Simulation summary

* La₃BeTiS₇ [P6₃]: r²SCAN electron eff. mass (ab plane) 44 m_e, electron effective mass along the c axis 2.5 m_e
* PaOTe [P4/nmm]: r²SCAN+rVV10 Pa-site μ_spin magnitude (incl. SOC) 0.57 μB, total spin moment (SOC included) 0.79 μB per formula unit
* NiPdAu₂In₈ [I4/mmm]: HSE06 theoretical electronic band gap 0.0 eV
* WO₂Cl₂ [Pmc2₁], oxygen vacancy defect (VO), Wyckoff position 2a at (0, 0.01, 0.23), chemical potentials set by the host's decomposition phases: r²SCAN+rVV10 with HSE06 band edges (remark: further charges may be stable) formation energy with the Fermi level at midgap -0.22 eV
* TiOsFeAl [F-43m]: PET-OMat-S (machine-learned potential) lowest zone-center optical phonon frequency (negative if imaginary) 179.9 cm⁻¹
* anti-Ruddlesden-Popper Ca₄P₂O(001) with a hexagonal AlN(10-10) overlayer: r²SCAN+rVV10 with HSE06 band edges VBM of AlN relative to Ca₄P₂O -1.68 eV, CBM of AlN relative to Ca₄P₂O 1.92 eV
* Ta₃WMn₄ [Pmmm]: r²SCAN reflectance (λ = 450 nm) 59 %, reflectance (λ = 550 nm) 61 %, reflectance (λ = 633 nm) 58 %, reflectance (λ = 650 nm) 58 %
* Li₄TiO₄ [Cmcm], T = 600 K: r²SCAN 50% thermal conductivity accumulation frequency 98 cm⁻¹, 90% thermal conductivity accumulation frequency 286 cm⁻¹
* In2Sn [C2/m], (001) surface, 13.0 Å film: MS-B86bl (remark: doubtful) density of states within about 0.2 eV of the Fermi energy 0.452 states/eV per atom
* Y₂CuO₄ [Cmce]: r²SCAN+U V/N 13 Å3/atom
* Ti₅Ge₄ [Pnma], T = 600 K: r²SCAN (remark: metallic, and in good metals electrons carry most of the heat; by PBEsol, their part is 6.9 W/(m K) at 300 K; the lattice part leaves out scattering by electrons, so may be too high) lattice thermal conductivity κL of an individual 100 nm crystallite along the a axis 2.5 W/(m K), grain-interior phonon thermal conductivity parallel to b at 100 nm grain size 2.0 W/(m K), single-grain lattice thermal conductivity κl (c axis, 100 nm grain) 2.3 W/(m K)
* C₁₀H₆Se₂ [P-1], P = 1.5 GPa: HSE06+D3 theoretical smallest valence-to-conduction band gap at the same k-point 2.989 eV, hole effective mass (harmonic mean over directions) 1.714 m_e
* KF·2H₂O [Pmc2₁], (100) face, top layer F₀.₅H₂O (out of FH₂O), then H, from the bulk band edges: r²SCAN+rVV10 surface electron affinity χ 1.1 eV
* YIn₂Cu₃O₆ [C2/m]: r²SCAN static εr 9
* LuHfIr₆Te₄ [P-3m1]: r²SCAN+D4 theoretical density 13.75 g/cm3, formation energy ΔEcp relative to the most competing phases 640 meV atom⁻¹, total density of states (TDOS) at EF 0.47 per eV per atom
* BiI₃ [P-31m]: HSE06 high-frequency dielectric constant ε∞ 5.98, n 2.45, optical birefringence 0.334, sub-bandgap reflectance 0.176, αel 25.6 Å³ per formula unit; vs measured: BiI3 (R-3): electronic permittivity 6.4 (along c), refractive index 3.13 (single crystal, at 1000 nm), size of the birefringence 0.22 (single crystal, at 1200 nm, 295 K, uniaxial negative)
* YPd₁₂Bi₃ [P4/mmm]: r²SCAN E_form -0.4 eV/atom
* Cu(ClO₄)₂·8H₂O [P2₁/c]: r²SCAN+rVV10 energy above the ground-state hull 46 meV atom⁻¹, cohesive energy 3.33 eV/atom, theoretical density 2.05 g/cm3
* SrMo2O4(AsO4)2 [P21/c], holes: r²SCAN with spin–orbit coupling (remark: The holes are so heavy that they may hop rather than move in bands, which the calculation assumes) S (900 K, doping 1e+18 cm⁻³) 836 uV/K, S (900 K, doping 1e+19 cm⁻³) 637 uV/K, S (900 K, doping 1e+20 cm⁻³) 439 uV/K, S (900 K, doping 1e+21 cm⁻³) 241 uV/K
* K3V5O14 [P31m]: r²SCAN mh* (ab plane) 2.9 m_e
* Ca₂BiInS₅ [Cmc2₁]: PBEsol lowest zone-center optical phonon frequency (negative if imaginary) 41.37 cm⁻¹, average high-frequency dielectric constant 8.466, long-wavelength index of refraction (isotropic average) 2.910
* Sr2Rh5Si4 [Fmmm]: r²SCAN (remark: metallic, and in good metals electrons carry most of the heat) B/G 2.13, longitudinal acoustic velocity 5.46 km/s, shear wave velocity 2.94 km/s, average sound speed v_avg 3.28 km/s, θD 374 K, minimum lattice thermal conductivity κ_min 0.92 W/(m K)
* Ca₄NiO₆ [R-3c]: r²SCAN+U principal component of the electric field gradient at the nickel site 0.21 ×10²¹ V/m², ηQ(Ni) 0.00, absolute value of the nuclear quadrupole coupling constant of nickel 0.822 MHz, maximum nickel nuclear quadrupole resonance (NQR) frequency 0.411 MHz, principal component of the electric field gradient at the oxygen site 12.1 ×10²¹ V/m², ηQ(O) 0.15
* BaLaPd2Zn2 [P-3m1]: r²SCAN absolute value of the nuclear quadrupole coupling constant of lanthanum 15.5 MHz, maximum lanthanum nuclear quadrupole resonance (NQR) frequency 3.32 MHz, principal component of the electric field gradient at the palladium site 5.98 ×10²¹ V/m², ηQ(Pd) 0.00, absolute value of the nuclear quadrupole coupling constant of palladium 95.4 MHz, maximum palladium nuclear quadrupole resonance (NQR) frequency 28.6 MHz
* hexagonal LiZnSb [P6₃mc]: r²SCAN energy above the ground-state hull 0.0 meV atom⁻¹, cohesive energy 2.32 eV/atom, theoretical density 5.31 g/cm3, formation energy per atom including spin-orbit coupling -0.451 eV/atom; vs measured: density 5.222 g/cm³ (GaGeLi type)
* CsCl-type TbMg: r²SCAN λ at the reflectance dip 490 nm, reflectivity at the dip 52 %
* La4N2Te2Se [C2/m]: r²SCAN with spin–orbit coupling (remark: The undoped crystal's own electrons and holes change the coefficient by 10 μV/K or more up to 10¹⁸ per cm³ at 900 K, and the second set's often at heavier doping and lower temperature too. Those values hang on the gap, and on giving electrons and holes the same relaxation time. r2SCAN usually makes a gap too narrow. HSE06 gives these bands a gap of 1.21 eV) intrinsic Seebeck coefficient at 600 K with DOS scattering 397 uV/K, intrinsic Seebeck coefficient at 900 K with DOS scattering 125 uV/K
* HfNb₂ [I4/mmm]: r²SCAN density of states at the Fermi energy 1.33 per eV per atom
* LaCmZr₂O₇ [Imma]: r²SCAN effective mass of holes in the b direction 5.6 m_e, c-axis hole mass mh,c 7.4 m_e, mh* along a 14 m_e
* RbGdTe4 [P4/nbm], (101) surface, ending in Te over Te and RbGd, from the bulk band edges: r²SCAN+rVV10 surface electron affinity χ 3.4 eV
* SrAg₂AlSi [Imm2]: r²SCAN interband ε2 at 0.5 eV 19, interband ε2 at 0.75 eV 11, interband ε2 at 1 eV 11, interband ε2 at 1.25 eV 9.2, interband ε2 at 1.5 eV 12, interband ε2 at 2 eV 14
* tetragonal CuGaS₂(110) on monoclinic Y₂SiO₅(20-1): r²SCAN+rVV10 work per unit area to separate the interface into two free surfaces 0.780 J m-2, minimum atom–atom distance between film and substrate 1.84 Å, dipole potential step across the interface 1.60 eV